Computed values

AlB2-type TaB2 (space group P6/mmm) by PBEsol → lowest Γ-point phonon frequency excluding acoustic modes (imaginary reported as negative) 418.6 1/cm, average linear thermal expansion coefficient at room temperature 5.982 10⁻⁶/K, Grüneisen constant γ at room temperature 1.874, Cp(300 K) 50.49 J/(mol K), entropy (298.15 K) 47.43 J/(mol K) [observed: linear thermal expansion coefficient = 8.4 10⁻⁶/K (293 to 1923 K), heat capacity = 48.12 J/(mol K) (298.15 K), standard entropy = 44.4 J/(mol K) (298 K)]
InAlSb2 (space group R3m) by PET-OMAD-S (machine-learned potential) → lowest Γ-point phonon frequency excluding acoustic modes (imaginary reported as negative) 44.33 1/cm, average linear thermal expansion coefficient at room temperature 1.464 10⁻⁶/K, Grüneisen constant γ at room temperature 0.167, Cp(300 K) 94.20 J/(mol K), entropy (298.15 K) 152.44 J/(mol K)
MgNiP (space group F-43m, cubic) by PBEsol → lowest Γ-point phonon frequency excluding acoustic modes (imaginary reported as negative) 217.9 1/cm, average linear thermal expansion coefficient at room temperature 16.39 10⁻⁶/K, Grüneisen constant γ at room temperature 2.180, Cp(300 K) 70.08 J/(mol K), entropy (298.15 K) 81.06 J/(mol K)
PSr (space group P-62m, hexagonal) by PET-OMAD-S (machine-learned potential) → lowest Γ-point phonon frequency excluding acoustic modes (imaginary reported as negative) 97.79 1/cm, average linear thermal expansion coefficient at room temperature 13.38 10⁻⁶/K, Grüneisen constant γ at room temperature 1.330, Cp(300 K) 47.52 J/(mol K), entropy (298.15 K) 67.50 J/(mol K)
Cu2HfIn (space group Fm-3m, cubic) by PBEsol → lowest Γ-point phonon frequency excluding acoustic modes (imaginary reported as negative) 138.9 1/cm, average linear thermal expansion coefficient at room temperature 11.63 10⁻⁶/K, Grüneisen constant γ at room temperature 1.913, Cp(300 K) 99.04 J/(mol K), entropy (298.15 K) 155.08 J/(mol K)
MgCd2Se3 (space group P3m1) by PBEsol → lowest Γ-point phonon frequency excluding acoustic modes (imaginary reported as negative) 29.65 1/cm, average linear thermal expansion coefficient at room temperature 3.490 10⁻⁶/K, Grüneisen constant γ at room temperature 0.370, Cp(300 K) 142.50 J/(mol K), entropy (298.15 K) 239.28 J/(mol K)
ScGaN2 (space group R-3m) by PBEsol → lowest Γ-point phonon frequency excluding acoustic modes (imaginary reported as negative) 134.7 1/cm, average linear thermal expansion coefficient at room temperature 9.786 10⁻⁶/K, linear thermal expansion coefficient perpendicular to the c axis at room temperature 9.357 10⁻⁶/K, linear thermal expansivity along c at room temperature 10.64 10⁻⁶/K, Grüneisen constant γ at room temperature 2.053, Cp(300 K) 79.12 J/(mol K)
scheelite-type BaMoO4 (space group I41/a) by PBEsol → lowest Γ-point phonon frequency excluding acoustic modes (imaginary reported as negative) 74.27 1/cm, average linear thermal expansion coefficient at room temperature 12.44 10⁻⁶/K, Grüneisen constant γ at room temperature 1.193, Cp(300 K) 118.20 J/(mol K), entropy (298.15 K) 151.02 J/(mol K) [observed: linear thermal expansion coefficient = 8.53 10⁻⁶/K (powder, 298 to 1273 K, high-temperature X-ray diffraction), heat capacity = 114.7 J/(mol K) (298 K), standard entropy = 144.3 J/(mol K) (298 K)]
half-Heusler NiSnTi by PBEsol → lowest Γ-point phonon frequency excluding acoustic modes (imaginary reported as negative) 225.7 1/cm, average linear thermal expansion coefficient at room temperature 8.464 10⁻⁶/K, Grüneisen constant γ at room temperature 1.550, Cp(300 K) 69.81 J/(mol K), entropy (298.15 K) 86.43 J/(mol K) [observed: linear thermal expansion coefficient = 10.3 10⁻⁶/K (cubic half-Heusler, 295 K, temperature-dependent powder X-ray diffraction)]
PbFCl-type BaFI by PBEsol → lowest Γ-point phonon frequency excluding acoustic modes (imaginary reported as negative) 65.98 1/cm, average linear thermal expansion coefficient at room temperature 25.18 10⁻⁶/K, Grüneisen constant γ at room temperature 1.699, Cp(300 K) 74.91 J/(mol K), entropy (298.15 K) 127.35 J/(mol K)
BInNSb (space group R3m, rhombohedral) by PBEsol → lowest Γ-point phonon frequency excluding acoustic modes (imaginary reported as negative) 79.41 1/cm, average linear thermal expansion coefficient at room temperature 7.153 10⁻⁶/K, linear thermal expansion coefficient perpendicular to the c axis at room temperature 6.609 10⁻⁶/K, linear thermal expansivity along c at room temperature 8.240 10⁻⁶/K, Grüneisen constant γ at room temperature 1.086, Cp(300 K) 78.88 J/(mol K)
Ti3Sb (space group Pm-3n) by PET-OMAD-S (machine-learned potential) → lowest Γ-point phonon frequency excluding acoustic modes (imaginary reported as negative) 93.72 1/cm, average linear thermal expansion coefficient at room temperature 11.58 10⁻⁶/K, Grüneisen constant γ at room temperature 1.682, Cp(300 K) 95.84 J/(mol K), entropy (298.15 K) 129.28 J/(mol K)
HfSiS (space group P4/nmm) by PBEsol → lowest Γ-point phonon frequency excluding acoustic modes (imaginary reported as negative) 104.0 1/cm, average linear thermal expansion coefficient at room temperature 7.699 10⁻⁶/K, linear thermal expansion coefficient perpendicular to the c axis at room temperature 7.382 10⁻⁶/K, linear thermal expansivity along c at room temperature 8.333 10⁻⁶/K, Grüneisen constant γ at room temperature 1.534, Cp(300 K) 66.24 J/(mol K)
Pd2SnY (space group Fm-3m, cubic) by PET-OMAD-S (machine-learned potential) → lowest Γ-point phonon frequency excluding acoustic modes (imaginary reported as negative) 69.64 1/cm, average linear thermal expansion coefficient at room temperature 20.28 10⁻⁶/K, Grüneisen constant γ at room temperature 3.256, Cp(300 K) 103.04 J/(mol K), entropy (298.15 K) 182.20 J/(mol K)
IrNb (space group P4/mmm, tetragonal) by PET-OMAD-S (machine-learned potential) → lowest Γ-point phonon frequency excluding acoustic modes (imaginary reported as negative) 148.9 1/cm, average linear thermal expansion coefficient at room temperature 8.536 10⁻⁶/K, linear thermal expansion coefficient perpendicular to the c axis at room temperature 5.250 10⁻⁶/K, linear thermal expansivity along c at room temperature 15.11 10⁻⁶/K, Grüneisen constant γ at room temperature 2.515, Cp(300 K) 48.82 J/(mol K)
Co2Si2Zr (space group I4/mmm, tetragonal) by PBEsol → lowest Γ-point phonon frequency excluding acoustic modes (imaginary reported as negative) 174.2 1/cm, average linear thermal expansion coefficient at room temperature 7.389 10⁻⁶/K, Grüneisen constant γ at room temperature 1.633, Cp(300 K) 108.70 J/(mol K), entropy (298.15 K) 113.60 J/(mol K)
Heusler LuNi2Sn (space group Fm-3m, cubic) by PBEsol → lowest Γ-point phonon frequency excluding acoustic modes (imaginary reported as negative) 97.56 1/cm, average linear thermal expansion coefficient at room temperature 14.73 10⁻⁶/K, Grüneisen constant γ at room temperature 2.285, Cp(300 K) 101.24 J/(mol K), entropy (298.15 K) 159.00 J/(mol K)
BeHgS2 (space group R3m, rhombohedral) by PET-OMAD-S (machine-learned potential) → lowest Γ-point phonon frequency excluding acoustic modes (imaginary reported as negative) 63.67 1/cm, average linear thermal expansion coefficient at room temperature 6.302 10⁻⁶/K, linear thermal expansion coefficient perpendicular to the c axis at room temperature 15.83 10⁻⁶/K, linear thermal expansivity along c at room temperature -12.76 10⁻⁶/K, Grüneisen constant γ at room temperature 0.663, Cp(300 K) 86.36 J/(mol K)
Mo3Ni (space group Pm-3m, cubic) by PET-OMAD-S (machine-learned potential) → lowest Γ-point phonon frequency excluding acoustic modes (imaginary reported as negative) 180.0 1/cm, average linear thermal expansion coefficient at room temperature 12.29 10⁻⁶/K, Grüneisen constant γ at room temperature 3.377, Cp(300 K) 97.84 J/(mol K), entropy (298.15 K) 131.92 J/(mol K)
wurtzite HgS by PBEsol → lowest Γ-point phonon frequency excluding acoustic modes (imaginary reported as negative) 24.73 1/cm, linear thermal expansivity along c at room temperature 7.412 10⁻⁶/K, Grüneisen constant γ at room temperature 0.346, Cp(300 K) 47.02 J/(mol K), entropy (298.15 K) 87.70 J/(mol K) [observed: HgS (cinnabar (α), P3121): linear thermal expansion coefficient = 18.8 10⁻⁶/K (along c, 293 to 473 K); HgS (phase not stated): heat capacity = 48.4 J/(mol K) (298 K), standard entropy = 82.4 J/(mol K) (298 K)]
BeZn2Se3 (space group I-4m2) by PET-OMAD-S (machine-learned potential) → lowest Γ-point phonon frequency excluding acoustic modes (imaginary reported as negative) 65.15 1/cm, average linear thermal expansion coefficient at room temperature 7.660 10⁻⁶/K, Grüneisen constant γ at room temperature 0.839, Cp(300 K) 136.20 J/(mol K), entropy (298.15 K) 189.60 J/(mol K)
D022 Al3Ta by PBEsol → lowest Γ-point phonon frequency excluding acoustic modes (imaginary reported as negative) 162.7 1/cm, average linear thermal expansion coefficient at room temperature 8.771 10⁻⁶/K, linear thermal expansion coefficient perpendicular to the c axis at room temperature 8.384 10⁻⁶/K, linear thermal expansivity along c at room temperature 9.545 10⁻⁶/K, Grüneisen constant γ at room temperature 1.560, Cp(300 K) 89.28 J/(mol K) [observed: linear thermal expansion coefficient = 11.7 10⁻⁶/K]
AlH3 (space group R-3c, rhombohedral) by PBEsol → lowest Γ-point phonon frequency excluding acoustic modes (imaginary reported as negative) 287.2 1/cm, average linear thermal expansion coefficient at room temperature 8.544 10⁻⁶/K, linear thermal expansion coefficient perpendicular to the c axis at room temperature 10.94 10⁻⁶/K, linear thermal expansivity along c at room temperature 3.752 10⁻⁶/K, Grüneisen constant γ at room temperature 0.452, Cp(300 K) 40.04 J/(mol K) [observed: heat capacity = 40.2 J/(mol K) (single crystal, 298 K)]
LaNi2P2 (space group I4/mmm, tetragonal) by PET-OMAD-S (machine-learned potential) → lowest Γ-point phonon frequency excluding acoustic modes (imaginary reported as negative) 78.21 1/cm, average linear thermal expansion coefficient at room temperature 17.78 10⁻⁶/K, Grüneisen constant γ at room temperature 2.356, Cp(300 K) 119.35 J/(mol K), entropy (298.15 K) 155.80 J/(mol K)